Zr2HS3Cl3 in Cm | DFT-HSE06 | computed bandgap energy 3.19 eV
Hf4Nb2O13 in Ima2 | r²SCANh | computed bandgap energy 3.37 eV
Cs2GeXeF6 in I4/mmm | DD-RSH-CAM with spin-orbit coupling | computed bandgap energy 10.29 eV
Li3IrPd2 in P-3m1 | DFT-r2SCAN | computed bandgap energy 0.00 eV
Sr2TeSe in P4/mmm | HSE06@PBE | computed bandgap energy 2.63 eV
CrBr3 in R-3 | DFT-HSE06 | computed bandgap energy 2.79 eV [lab value: optical gap = 1.68 eV (4.2 K, optical absorption)]
K3LaBi2 in Ibam | DFT-HSE06 | computed bandgap energy 1.09 eV
HfSeS in C2/m | GW (G0W0@PBE) | computed bandgap energy 1.26 eV
Y2O3 in P-3m1, on the lattice of La2O3 | DFT-PBE | computed bandgap energy 3.37 eV [lab value: unstrained Y2O3 (cubic, Ia-3): band gap = 5.6 eV]
BiInSe2 in R-3m | r²SCAN+rVV10 | computed bandgap energy 0.00 eV
Sc2NiPt in Fm-3m | DFT-r2SCAN | computed bandgap energy 0.00 eV
As2Se3 in C2/m | DFT-HSE06 | computed bandgap energy 1.06 eV [lab value: As2Se3 (phase not stated): optical gap = 1.78 eV (single crystal, 298 K, photon energy where absorption coefficient is 100 cm-1)]
Rb2Pd3S4 in Fmmm | DFT-r2SCAN | computed bandgap energy 1.35 eV
MgSnO2 in P-4m2, with the lattice vectors of MgZnO2 | HSEsol | computed bandgap energy 0.00 eV
Cs2RbBiF6 in Fm-3m | DD-r²SCANH with spin-orbit coupling | computed bandgap energy 7.94 eV
L12 HfAl3 in Pm-3m | LAK | computed bandgap energy 0.00 eV [lab value: HfAl3 (I4/mmm): band gap = 0 eV (metallic, no gap)]
NiSi3P4 in I-42m, (001) biaxial strain, ε = -1% | DFT-PBEsol | computed bandgap energy 0.24 eV
Rb2PtAs2S6 in P-3 | DFT-HSE06 | computed bandgap energy 1.63 eV
Eu2SBr2 in P-3m1 | r²SCAN+rVV10 | computed bandgap energy 0.11 eV
ErNbMo2 in P2/m | DFT-r2SCAN | computed bandgap energy 0.00 eV
CdPbPo2 in P3m1 | DFT-HSE06 | computed bandgap energy 0.89 eV
Li2BeP4O12 in P-421c | DFT-HSE06 | computed bandgap energy 7.89 eV
zinc-blende CdS in F-43m, -1.2% biaxial strain in the (001) plane | GW (G0W0@PBE) | computed bandgap energy 1.91 eV [lab value: unstrained CdS (sphalerite, F-43m): band gap = 2.42 eV (298 K)]
AlPO4 in P-3 | DFT-HSE06 | computed bandgap energy 7.58 eV [lab value: AlPO4 (phase not stated): optical gap = 8.1 eV]